First-principles data

HSE06 gives SrAg2GaGe in I4mm a volume of 22.0 Å³/atom.
r2SCAN predicts that Mo4Fe2C in Fd-3m, no. 227 has a volume of 13.0 Å³/atom.
r2SCAN gives BaAuIn5 in P4/mmm a volume of 27.5 Å³/atom.
r2SCAN gives Mg5Se4S in Immm a volume of 19.9 Å³/atom.
PBEsol predicts that Mo3Ga4 in Immm has a volume of 14.8 Å³/atom.
r2SCAN+rVV10 predicts that ordered Mg0.5Zn2.5As2 in Fddd, no. 70 (NSP calculation) has a volume of 20.6 Å³/atom.
r2SCAN gives AgSnO(AsO4) in C2/c, no. 15 a volume of 13.1 Å³/atom.
r2SCAN+rVV10 gives C14H15F6IrO in P-1 a volume of 9.7 Å³/atom.
r2SCAN+rVV10 predicts that Cs6Br2ClF3 in C2/m, no. 12 has a volume of 34.3 Å³/atom.
r2SCAN predicts that Ba2Sr2La2Cu6O13 in Fmm2, no. 42 has a volume of 14.2 Å³/atom.
r2SCAN predicts that Zr5Co in Cm, no. 8 has a volume of 21.1 Å³/atom.
r2SCAN+rVV10 gives C14H24Cl12MnN8Nb6 in Fm-3m, no. 225 a volume of 13.9 Å³/atom.
In experiments on unstrained MoN (P63mc), the volume is 10.01 Å³/atom (diffraction). HSE06 predicts that molybdenum mononitride (MoN) in P63/mmc, no. 194 ((11-20) biaxial strain, ε = -1.5%) has a volume of 9.6 Å³/atom.
PBEsol gives LaY3In4S12 in Pm, no. 6 a volume of 21.7 Å³/atom.
HISS gives SrIrSn in P4/nmm a volume of 25.4 Å³/atom.
r2SCAN gives La6Si2Sb in Immm, no. 71 a volume of 30.8 Å³/atom.
In the lab, WOF4 (C2/m) shows a volume of 14.86 Å³/atom (diffraction). r2SCAN predicts that tungsten oxide tetrafluoride (WOF4) in P-1, no. 2 has a volume of 14.7 Å³/atom.
PET-OMat-S+D3(BJ) (machine-learned potential) gives Rb2SrCd2S4 in C2/m a volume of 28.1 Å³/atom.
r2SCAN+rVV10 gives Ca8AuSb5 in I-4, no. 82 a volume of 29.6 Å³/atom.
PBEsol predicts that CuPt-ordered InGaP2 in R3m has a volume of 22.7 Å³/atom.
r2SCANh predicts that Fr3(TeO3)At in P3, no. 143 has a volume of 41.0 Å³/atom.
r2SCAN+rVV10 gives RbInPo2 in I4/mcm, no. 140 a volume of 38.1 Å³/atom.
rev-vdW-DF2 gives ordered In0.75Ga0.25P in Pmm2, no. 25 a volume of 24.9 Å³/atom.
r2SCAN gives ScAu3Zn2 in P-3m1, no. 164 a volume of 17.0 Å³/atom.
r2SCAN+U gives Ba3SrCo4O12 in Pmm2, no. 25 a volume of 12.9 Å³/atom.
r2SCAN+rVV10 gives KTl3Np2Te6 in C2/m a volume of 35.7 Å³/atom.
r2SCAN+rVV10 predicts that KLiCeSe3 in P21/m has a volume of 28.4 Å³/atom.
HSE06 gives KCaP in P4/nmm, no. 129 a volume of 31.5 Å³/atom.
r2SCAN+rVV10 gives SrPtSb2 in P21/m, no. 11 a volume of 26.6 Å³/atom.
In the lab, In (I4/mmm) shows a volume of 26.02 Å³/atom (diffraction). r2SCAN gives indium (In) in Cmcm, no. 63 a volume of 26.6 Å³/atom.
r2SCAN predicts that TlMgRhI6 in P312 has a volume of 38.7 Å³/atom.
SCAN+rVV10 predicts that hafnium ditelluride (HfTe2) in R-3m, no. 166 has a volume of 31.0 Å³/atom.